monoclinic Mg$_2$Zn$_2$Cd$_2$S$_4$TeSe in Cm, 2/2 superlattice / DFT (r2SCAN) / energy of formation: -1.0 eV/atom
orthorhombic Ba$_4$Mg$_2$AgAuSn$_4$ in Imm2 / hybrid DFT (HSE06) / energy of formation: -0.6 eV/atom
tetragonal Sc$_2$Ru in P4/mmm / DFT (r2SCAN) / energy of formation: -0.4 eV/atom
Y5SbP4 in Immm / DFT (r2SCAN) / energy of formation: -1.8 eV/atom
tetragonal Ca$_2$La$_2$In$_2$N in I4/mmm / hybrid DFT (HSE06) / energy of formation: -0.6 eV/atom
Al2Si4O10(O2) in P-1 / r2SCAN+rVV10 / energy of formation: -2.9 eV/atom
B2 ScRu in Pm-3m / r2SCANh / energy of formation: -0.6 eV/atom; vs lab value: formation enthalpy = -89 kJ/mol, or -0.4612 eV/atom (powder, direct synthesis calorimetry)
orthorhombic Fe$_2$NiIr$_3$ in Cmmm / DFT (r2SCAN) / energy of formation: -0.1 eV/atom